Computed values

We ran SevenNet-0 (machine-learned potential) on Pb₂SnHgTe₄ in #166 and found that its lowest q = 0 optical phonon frequency ν_opt (minus sign if imaginary) is 20.36 cm^-1. When CoCu₃Ni in #8 is calculated with r2SCAN+rVV10, the formation energy per atom is 0.1 eV per atom. When ZrN on ZnO(0001) is calculated with r²SCAN, the γ_int is -2.63 J m⁻². When Ca₂ZnBiAs in #11 is calculated with r2SCAN+rVV10, the 4s-projected electron count per As site in the occupied bands is 1.8, the occupied As 4s band center relative to the valence band maximum is -10.67 eV, the 4p-projected electron count per As site in the occupied bands is 4.9 and the occupied As 4p band center relative to the valence band maximum is -2.25 eV. We ran GGA-PBEsol on Fe₄CoGe in #123 and found that its largest atom-resolved magnetic moment is 2.69 μ_B, its spontaneous magnetization is 0.00 T, its magnitude of the spin polarization at the Fermi level is 0.00 % and its ferromagnetic stabilization energy relative to the lowest competing magnetic order is -9 meV per magnetic atom. We ran GW (G0W0@r2SCAN) on AlB₃N₂As₂ in #25 and found that its computed min. direct gap is 0.478 eV. When BiSc₆O₁₂ in #148 is calculated with r²SCAN (remark: may be too low, without LO-TO splitting), the upper limit of the phonon spectrum is 661 cm^-1. We ran r2SCAN+rVV10 on the (100) surface of MgZnO2 in P4/nmm (4.5 Å film) and found that its surface electron affinity is 4.0 eV. We ran r²SCAN on Ca₃IrN₃ in #176 and found that its formation energy per atom is -0.8 eV per atom. When SiAsS in #2 is calculated with r2SCAN+rVV10, the effective mass of holes at 10° to the c-axis is 0.75 m_e, the hole effective mass at 15° from the normal to the bc plane is 1.2 m_e and the hole effective mass mh* at 8° from the b* axis is 3.5 m_e. When the (011) Y₃Zn₉Al₂ surface in #71 (outermost layer a half-occupied layer of Zn, subsurface Zn and YZnAl) is calculated with r²SCAN, the perpendicular relaxation of the outermost zinc atoms away from the slab's central plane is -0.49 angstrom. We ran WC on Na substituting for Ba (Na_Ba) (12-fold site) in Ba₃SrNb₂O₉ in #164 (sublattice concentration 1/9) (remark: doubtful: it includes the strain energy of another functional's geometry) and found that its energy of substitution is 5.2 eV. When Ti substituting for Nb (Ti_Nb) in NbO(AsO₄) in #85 is calculated with DD-RSH-CAM, the charge-state transition level (0/-) referenced to the VBM is 2.99 eV and the charge-state transition level (0/-) under the CBM is 3.34 eV. We ran r2SCAN+rVV10 on R-3 Mo3Te4(01-12) on F-43m BN(110) and found that its shortest nearest-neighbor distance across the interface is 2.69 angstrom and its dipole-induced potential shift at the interface is -0.27 eV. We ran r²SCAN on Ga substituting for In in Zr5InPb3 in P63/mcm (1 in 4) and found that its lattice parameter along the a axis is 8.879 angstrom, its c lattice constant is 5.999 angstrom, its average distance from the dopant site to its 8 nearest neighbors is 2.838 angstrom and its per-atom volume change ΔV/V0 is -0.838 %. When CaCd₂ZnTe₄ in #160 is calculated with PET-MAD-S 1.6 (machine-learned potential), the lowest q = 0 optical phonon frequency ν_opt (minus sign if imaginary) is 16.52 cm^-1. We ran r²SCAN on CoRuZnSn in #216 and found that its R at λ = 450 nm is 41 %, its R at λ = 550 nm is 54 %, its R at λ = 633 nm is 57 % and its R at λ = 650 nm is 57 %. When Ni₄InSe₈ in #216 is calculated with r²SCAN, the electric field gradient (EFG) Vzz at nickel nuclei is -0.49 ×10²¹ V/m², the EFG asymmetry parameter η at the Ni site is 0.00, the magnitude of CQ(Ni) is 1.92 MHz, the frequency of the uppermost Ni NQR line is 0.960 MHz and the electric field gradient (EFG) Vzz at indium nuclei is 0.00 ×10²¹ V/m². We ran GGA-PBEsol on Cu₂ZnCl₄ in #121 and found that its average volume per atom is 21 Å3/atom. When SrMg₂VF₈ in #65 is calculated with r2SCAN+U, the shear modulus μ is 33.6 GPa, the Young's modulus E is 89.6 GPa, the Poisson ratio is 0.33, the crystal density is 3.56 g/cm³, the bulk modulus of elasticity is 88.5 GPa and the universal elastic anisotropy index is 4.2. We ran r²SCAN on MnZr₂N₃ in #71 and found that its magnitude of CQ(Zr) is 22.4 MHz and its frequency of the uppermost Zr NQR line is 6.69 MHz. We ran r²SCAN on ThCr2Si2-type RbCo₂Se₂ and found that its me* in the ab plane is 5.3 m_e and its electron effective mass me* along the c direction is 15 m_e. When β′-MoO3 in P21/c is calculated with r²SCAN, the upper limit of the phonon spectrum is 1029 cm^-1, the mean vibrational frequency is 406 cm^-1, the Debye temperature ΘD based on the mean phonon frequency ⟨ω⟩ is 780 K, the widest phononic band gap is 21 cm^-1, the zero-point energy is 75.6 meV atom⁻¹ and the heat capacity per unit mass at constant volume and 298 K is 0.502 kJ/(kg K). Measurements on MoO3 (Pnma) find a Debye temperature of 340 K (calorimetric, specific heat). When ScInAl₂N₄ in #115 (5 GPa) is calculated with GGA-PBEsol, the lowest q = 0 optical phonon frequency ν_opt (minus sign if imaginary) is 113.3 cm^-1, the average κL at 300 K is 59.27 W/(m K), the phonon thermal conductivity perpendicular to the c-axis at 300 K is 78.17 W/(m K), the lattice thermal conductivity parallel to c (300 K) is 21.45 W/(m K) and the mean κ_lat of the monoisotopic crystal at T = 300 K is 59.48 W/(m K). We ran r2SCAN+rVV10 on the LuMg(100) [Pm3̄m]/Ga₂AsP(001) [P4̄m2] [zincblende (100)] interface and found that its shortest nearest-neighbor distance across the interface is 2.60 angstrom and its dipole-induced potential shift at the interface is -0.94 eV. When AgCu₂In₅ in #8 (-2.4% equibiaxial strain in (001)) is calculated with GGA-PBEsol (remark: doubtful), the E_strain is 6.161 meV atom⁻¹. We ran r2SCAN+rVV10 on C₁₃H₁₇BrCl₂N₂OPtS in #2 and found that its energy spacing of the two uppermost valence bands is 0.07 eV. When ReSn₄ in #139 is calculated with PET-OMat-S (machine-learned potential), the average volume per atom is 26 Å3/atom. We ran phonons at Γ and the response to a field (r2SCAN+rVV10) on MgSb₂ in #98 (temperature: 600, bands: hse06, carriers: holes, doping: 19) and found that its static dielectric constant used in AMSET is 17.7 and its effective POP energy is 18 meV. When the MgO(100) [Fm3̄m]/CuBSe₂(110) [I4̄2d] interface is calculated with r2SCAN+rVV10, the work of interfacial separation is 0.290 J m⁻², the shortest nearest-neighbor distance across the interface is 2.89 angstrom and the dipole-induced potential shift at the interface is -0.160 eV. We ran r²SCAN on La₂NiPtP₂ in #187 and found that its real permittivity ε′ at 633 nm is 6.7 and its imaginary permittivity ε″ at 633 nm is 12. We ran r²SCAN on cubic ZnO₂ and found that its computed band gap is 2.9 eV. Measurements on ZnO2 (Pa-3) find a band gap of 4.6 eV (nanostructure, optical absorption).